First-principles data

## WMoPd4 in P4/mmm
WC results
calculated E$_g$: 0.00 eV

## Na$_2$TlCrCl$_8$ in P2/m, monoclinic
HSE06 hybrid DFT results
calculated E$_g$: 2.43 eV

## Cu2SiO3 in Cmc21, +1.6% biaxial strain in the (100) plane, other dimensions held
CAM-B3LYP results
calculated E$_g$: 5.92 eV

## Sr2CdTeO6 in P21/c
HSE06 hybrid DFT results
calculated E$_g$: 3.53 eV
measured: band gap 3.8 eV (powder, diffuse reflectance)

## PuGeOSe$_2$ in P2$_1$/m, monoclinic
HSE06 hybrid DFT results
calculated E$_g$: 0.00 eV

## RaEuBr4 in C2/c
HSE06 hybrid DFT results
calculated E$_g$: 2.75 eV

## Ti4Ru2NiAl9 in P4mm
BEEF-vdW results
calculated E$_g$: 0.00 eV

## Zn$_3$HgS$_3$Te in Pmm2, orthorhombic
DFT-LDA results
remark: doubtful: the gap is so narrow that the bands may be crossed or inverted
calculated E$_g$: 0.10 eV

## TiGeTe$_4$ in Cmc2$_1$, orthorhombic
HSE06+D3 results
calculated E$_g$: 0.58 eV

## InGaBr$_4$ in P2/c, monoclinic
HSE06 hybrid DFT results
calculated E$_g$: 3.54 eV

## Rb$_2$K$_3$AuP$_2$ in P6$_3$/mmc, hexagonal
HSE06 hybrid DFT results
calculated E$_g$: 1.01 eV

## epsilon-titanium(II) oxide
GGA-PBEsol results
calculated E$_g$: 0.00 eV

## Sr$_2$PbTeSe$_2$ in I4/mmm, tetragonal
r²SCAN+rVV10 results
calculated E$_g$: 1.50 eV

## NaSr$_2$PuO$_6$ in P2$_1$/c, monoclinic
HSE06 hybrid DFT results
calculated E$_g$: 3.42 eV

## BaGdAgFeO5 in P4mm
r²SCAN+U results
calculated E$_g$: 0.00 eV

## Na$_2$ZrSnS$_4$ in P2/m, monoclinic
HSE06 hybrid DFT results
calculated E$_g$: 0.24 eV

## copper aluminum sulfide in P6$_3$/mmc, hexagonal
HSE06 hybrid DFT results
calculated E$_g$: 2.44 eV
measured: CuAlS2 (I-42d): band gap 3.35 eV

## KMgRhF6 in Imma
r2SCAN meta-GGA results
calculated E$_g$: 1.89 eV

## Hf$_{0.857}$Pt$_{0.143}$Se$_2$ in P$\bar{3}$m1, trigonal, statistically disordered mixed crystal
HSE06 hybrid DFT results
calculated E$_g$: 1.18 eV

## spinel cadmium indium oxide, -1.2% isotropic strain within the (111) plane
HSE06 hybrid DFT results
calculated E$_g$: 2.57 eV

## HgZnS2 in P3m1
HSE06 hybrid DFT results
calculated E$_g$: 1.43 eV

## Ta$_4$WRu$_3$ in P4/mmm, tetragonal
HISS+SOC results
calculated E$_g$: 0.00 eV

## YInN$_2$ in I4$_1$/amd, tetragonal, constrained to the ScInN$_2$ lattice
vdW-DF-cx results
calculated E$_g$: 1.77 eV

## Tb2CoGe2 in C2/m
r2SCAN meta-GGA results
remark: 4f levels left out
calculated E$_g$: 0.00 eV